{"formula": "fluorite-type magnesium difluoride", "sg": "Fm-3m, no. 225", "xc": "DFT-r2SCAN", "computed energy band gap [eV]": 7.34, "experimental value": "MgF2 (P42/mnm): optical gap 11.8 eV (single crystal, approximate one-photon absorption edge)"}
{"formula": "antifluorite Li2S", "sg": "Fm-3m", "case": "at 6 GPa", "xc": "DFT-HSE06", "computed energy band gap [eV]": 4.25}
{"formula": "CrAcS3", "sg": "Imma, no. 74", "xc": "DFT-HSE06", "computed energy band gap [eV]": 1.48}
{"formula": "ordered Ga0.75Al0.25N", "sg": "P3m1, no. 156", "xc": "GLLB-SC", "computed energy band gap [eV]": 3.82, "experimental value": "Ga0.75Al0.25N (alloy): optical gap 4.2 eV (film, nanostructure, 10 K, approximate absorption edge, waveguide layer in GaN quantum dot heterostructure, photoluminescence excitation)"}
{"formula": "InAl2P3", "sg": "I-4m2", "xc": "HSE06@PBE", "computed energy band gap [eV]": 2.25}
{"formula": "chalcopyrite copper aluminium ditelluride", "xc": "HSE06 with spin-orbit coupling", "computed energy band gap [eV]": 2.08, "experimental value": "band gap 2.18 eV (single crystal, 80 K, absorption edge from transmission and reflection)"}
{"formula": "BiSbS3", "sg": "R3m, no. 160", "case": "isolated sheet, 2 ML", "xc": "PBE+D3(BJ)", "computed energy band gap [eV]": 0.60}
{"formula": "Au2Ti", "sg": "I4/mmm, no. 139", "case": "ISPIN = 1", "xc": "DFT-r2SCAN", "computed energy band gap [eV]": 0.00}
{"formula": "Al5Ni2Zr", "sg": "I4/mmm, no. 139", "xc": "DFT-r2SCAN", "computed energy band gap [eV]": 0.00}
{"formula": "RbNaBeF4", "sg": "P3", "xc": "DD-r2SCANH with spin-orbit coupling", "computed energy band gap [eV]": 13.05}
{"formula": "Zn3Sb2P4", "sg": "P-43m, no. 215", "xc": "DFT-PBE", "computed energy band gap [eV]": 0.00}
{"formula": "caesium tetrachloroaluminate", "sg": "Pnma, no. 62", "xc": "DFT-HSE06", "computed energy band gap [eV]": 6.98}
{"formula": "NbTl3S4", "sg": "I-43m, no. 217", "xc": "DFT-r2SCAN", "computed energy band gap [eV]": 2.73, "experimental value": "optical gap 2.5 eV (optical transmittance edge)"}
{"formula": "zinc blende indium monophosphide", "xc": "DFT-PBE", "computed energy band gap [eV]": 0.44, "experimental value": "band gap 1.34 eV (zincblende, 300 K, direct)"}
{"formula": "CdK4P2", "sg": "R-3m, no. 166", "xc": "r2SCAN+rVV10", "computed energy band gap [eV]": 1.14}
{"formula": "tin difluoride", "sg": "P41, no. 76", "xc": "HSE06+D3", "computed energy band gap [eV]": 4.56}
{"formula": "Cs2ZnSiTe4", "sg": "C2", "xc": "DFT-HSE06", "computed energy band gap [eV]": 2.34}
{"formula": "Ba2ZrTiO6", "sg": "P4/mmm", "case": "-1% uniaxial strain along [001]", "xc": "DFT-PBEsol", "computed energy band gap [eV]": 2.27, "experimental value": "unstrained Ba2ZrTiO6 (alloy, Pm-3m): band gap 3.3 eV (diffuse reflectance)"}
{"formula": "Hf2N2S", "sg": "P-3m1, no. 164", "case": "at a pressure of 3 GPa", "xc": "WC", "computed energy band gap [eV]": 0.79}
{"formula": "M'-LuTaO4", "sg": "P2/c", "xc": "DFT-HSE06", "computed energy band gap [eV]": 5.74}
{"formula": "NaSbB6O12", "sg": "P-3, no. 147", "xc": "DFT-HSE06", "computed energy band gap [eV]": 6.68}
{"formula": "KO3Br", "sg": "R3m, no. 160", "xc": "PBE+D4", "computed energy band gap [eV]": 3.39}
{"formula": "tin(II) tetraborate", "sg": "Pmn21, no. 31", "xc": "DFT-HSE06", "computed energy band gap [eV]": 4.79}
{"formula": "HfLuF7", "sg": "Imm2, no. 44", "xc": "DFT-HSE06", "computed energy band gap [eV]": 8.84}